First-principles data

According to HSE, Ba3Nb2O8 [R-3] has a calculated band gap of 6.2 eV. At the GFN1-xTB (tight binding) level, rock salt TiN (under an applied pressure of 2.5 GPa) shows a cell volume per atom of 9 A^3/atom. Experiment gives TiN (Fm-3m) at ambient pressure a volume of 9.49 Å³/atom (diffraction). At the r²SCAN level, CaMn2Sb2 [P-3m1] shows a heat of formation of -0.6 eV atom⁻¹. At the r2SCAN+rVV10 level, CsBeBr3 [Immm] shows a cell volume per atom of 32 A^3/atom. At the GGA-PBEsol level, layered LiRhO2 shows a cell volume per atom of 9 A^3/atom. According to r²SCAN, La2Rh3Ge5 [Ibam] has a density of 8.37 g/cm3, an energy relative to competing phases of -5 meV atom⁻¹, a cohesive energy of 5.25 eV atom⁻¹ and a total density of states (TDOS) at E_F of 0.53 per eV per atom. At the PET-OMat-S+D3(BJ) (machine-learned potential) level, half-Heusler TiCoSb shows a heat of formation of -0.7 eV atom⁻¹. At the HSE level, Li4Ba3As4 [Immm] shows a calculated minimum direct energy gap of 0.67 eV. According to r2SCAN+rVV10, an upper bound, Cs2HAsO4·2H2O [P21/c] has a stabilisation energy of the polar phase relative to the non-polar reference of 0.0 meV atom⁻¹ and a polarisation reversal barrier of 0.0 meV atom⁻¹. At the GGA-PBE level, Pu3B2 [Amm2] shows a highest magnetic moment on any atom of 4.77 μB, a net magnetization of 0.00 T, an absolute spin polarisation at the Fermi level of 0.0 % and an energy advantage of parallel spin alignment over the best alternative arrangement of -186 meV per magnetic atom. According to r2SCAN+rVV10, Bi2ICl [C2/m] has a calculated band gap of 0.9 eV. At the SevenNet-l3i5 (machine-learned potential) level, Pb2FeTaO6 [Fm-3m] (+2% [111] uniaxial strain) (remark: not the ground state) shows a cell volume per atom of 13 A^3/atom.